First-principles data

Task: estimate the GGA-PBE result for MgCdSe2 (P3m1).
Answer: computed E_g^dir 1.174 eV

Q: What does optB88-vdW give for half-Heusler TiPtGe (F-43m)?
A: The computed E_g^dir is 1.742 eV.

Task: estimate the HSE result for a 2D sheet of PtSSe (two layers, turned 180°, Se over Se).
Answer: computed E_g^dir 1.790 eV

Q: What does HSE06@PBE give for elemental silicon (at 8 GPa)?
A: The computed E_g^dir is 3.324 eV.
Measurements on Si (Fd-3m) at ambient pressure find a smallest direct gap of 3.4 eV (298 K, at Γ).

Task: estimate the GW (G0W0 from PBE) result for zinc-blende ZnS (+1% uniaxial strain along [111], other dimensions held).
Answer: computed E_g^dir 3.296 eV
In experiments on unstrained ZnS (sphalerite, F-43m), the band gap is 3.7 eV (0 K).

Q: What does BLYP give for TiSO5 (Pnma) (-2% uniaxial strain along [010])?
A: The computed E_g^dir is 2.162 eV.

Q: What does WC give for thenardite (Na2SO4) (Fddd)?
A: The computed E_g^dir is 5.054 eV.

Task: estimate the GW (G0W0 from LDA) result for rock-salt BaSe (Fm-3m).
Answer: computed E_g^dir 3.123 eV
Experiment gives BaSe (Fm-3m) a smallest direct gap of 3.66 eV (NaCl structure, 2 K, at X).

Q: What does GGA-PBE give for zinc monoxide (-2.4% biaxial strain in the (0001) plane, other dimensions held)?
A: The computed E_g^dir is 0.769 eV.
Experimentally, unstrained ZnO (P63mc) has a band gap of 3.3 eV (298 K).

Task: estimate the HSE06@PBE result for PbAl2HfO6 (R32).
Answer: computed E_g^dir 4.624 eV

Q: What does GGA-PBEsol give for rock-salt strontium monoxide?
A: The computed E_g^dir is 3.236 eV.
Measurements on it find a smallest direct gap of 5.79 eV (at X, at an unstated temperature, by optical measurements, on a single crystal).

Q: What does revPBE give for the gallium monophosphide(110) surface (9.6 Å film)?
A: The computed E_g^dir is 1.709 eV.
In the lab, bulk GaP (F-43m) shows a smallest direct gap of 2.77 eV (298 K, spectroscopic ellipsometry).

Task: estimate the HSE result for calcium nitride chloride (R-3m).
Answer: computed E_g^dir 3.496 eV

Task: estimate the GGA-PBEsol result for double perovskite strontium aluminum tantalate (Fm-3m).
Answer: computed E_g^dir 3.586 eV

Task: estimate the HSE06@PBE result for Ga2BAs3 (I-4m2).
Answer: computed E_g^dir 1.251 eV

Task: estimate the HSE result for a sheet of HfTiS2Se2 (+1% uniaxial strain along a shortest lattice vector).
Answer: computed E_g^dir 0.944 eV

Task: estimate the GGA-PBE result for ScAlN2 (R-3m).
Answer: computed E_g^dir 2.584 eV

Q: What does HSE06@PBE give for SnSiO4 (Cmmm)?
A: The computed E_g^dir is 4.126 eV.

Task: estimate the GLLB-SC result for GaAlN2 (R3m).
Answer: computed E_g^dir 4.360 eV

Task: estimate the GGA-PBEsol result for B2PSb (P-4m2) (at 8 GPa).
Answer: computed E_g^dir 0.644 eV

Q: What does PBE0@PBE give for BaAlGeH (P3m1) (+0.8% uniaxial strain along [0001])?
A: The computed E_g^dir is 2.148 eV.

Q: What does HSE06@PBE give for MgZnO2 (Pmc21)?
A: The computed E_g^dir is 3.889 eV.
Experimentally, MgZnO2 (alloy, P63mc) has a band gap of 4.5 eV (film).

Task: estimate the HSE result for LiGaSi (F-43m) (on the lattice of LiAlSi).
Answer: computed E_g^dir 1.690 eV

Q: What does GW (G0W0 from LDA) give for Al2PSb (P-4m2) (at 1 GPa)?
A: The computed E_g^dir is 1.027 eV.

Q: What does PBE0@PBE give for CaMg2Sb2 (P-3m1) (-1.5% biaxial strain in the (0001) plane)?
A: The computed E_g^dir is 2.983 eV.

Q: What does PBE0@PBE give for a 2D sheet of BiSbTe3 (R3m) (2 layers)?
A: The computed E_g^dir is 1.173 eV.

Task: estimate the GLLB-SC result for Ba2SnTiO6 (Fm-3m) (+2% biaxial strain in the (001) plane).
Answer: computed E_g^dir 4.525 eV

Task: estimate the HSE06@PBE result for the BeZnSe2(11-20) surface (P3m1) (3.9 Å film).
Answer: computed E_g^dir 4.300 eV

Q: What does PBE0 give for Rb2Te (Fm-3m) (on the lattice of K2Te)?
A: The computed E_g^dir is 4.080 eV.

Q: What does GW (G0W0 from PBE) give for GaAl2Sb3 (P3m1) (at 1 GPa)?
A: The computed E_g^dir is 1.097 eV.

Q: What does HSE give for GeSi3 (Fmm2) (+2% uniaxial strain along [100]) (remark: doubtful: the step to a band edge, which was taken from another method's bands, may not hold here)?
A: The computed E_g^dir is 0.583 eV.

Q: What does HSE06@PBE give for ZrO2 (P42/nmc) (+1% biaxial strain in the (001) plane)?
A: The computed E_g^dir is 5.995 eV.
Experiment gives ZrO2 (tetragonal, P42/nmc) a smallest direct gap of 5.87 eV (film, nanostructure, 5 nm layers in Al2O3 nanolaminate, Al2O3 absorption subtracted, optical transmission and reflection).